Calculated properties

At the HSE level, L12 ZrPt3 [Pm-3m] (+1.5% biaxial strain in the (001) plane) shows a mean atomic volume of 16.4 Å^3/atom. In the lab, unstrained ZrPt3 (Pm-3m) shows a volume of 15.88 Å³/atom (diffraction).
At the r²SCAN+rVV10 level, Ba$_2$InZrS$_5$ [Cmc2$_1$, no. 36] shows a Zr NQCC (absolute value) of 22.4 MHz and a Zr NQR frequency ν$_{NQR}$ (highest line) of 6.62 MHz.